First-principles data

Crystal & Symmetry & System & Functional & V/N [Å3/atom] & observed \\
\hline
Br3 H8 I5 Sr8 & P4mm & - & r2SCAN+rVV10 & 24.2 & - \\
Fe6 Ge6 Y1 & P6/mmm & - & r2SCAN & 14.3 & - \\
RbScO2 & R-3m & - & LDA & 13.8 & RbScO2 (P63/mmc): volume = 14.63 Å³/atom (diffraction) \\
Na2ThTi3O9 & P21/c & - & r2SCAN & 11.3 & - \\
Hf3 Ni1 Si3 W2 & Amm2 & - & r2SCAN & 15.8 & - \\
cesium hydrogen sulfate & P-1 & - & r2SCAN+rVV10 & 16.7 & CsHSO4 (P21/c): volume = 16.34 Å³/atom (diffraction) \\
Bi1 Cs1 Rb2 & Fm-3m & - & r2SCAN+rVV10 & 44.8 & - \\
Cd2 S1 Se1 & P-4m2 & - & MACE-MPA-0 (machine-learned potential) & 28.2 & - \\
Pt3Bi2 & P-6m2 & - & r2SCAN+rVV10 & 21.1 & - \\
Br2 Ca3 S2 & I4/mmm & - & vdW-DF-cx & 27.1 & - \\
In2 Nb3 S6 & R32 & - & r2SCAN+rVV10 & 21.5 & - \\
half-Heusler hafnium nickel tin & - & - & revPBE & 19.5 & volume = 18.77 Å³/atom (diffraction) \\
NbRuAgAl & I-4m2 & - & PET-OMat-S (machine-learned potential) & 16.1 & - \\
rock-salt SrTe & Fm-3m & +1.6% biaxial strain in the (001) plane & WC & 36.9 & - \\
Co2UO6 & P-31m & - & r2SCAN & 10.3 & - \\
Ca1 Cu1 P2 Zn1 & P2/m & - & r2SCAN+rVV10 & 17.9 & - \\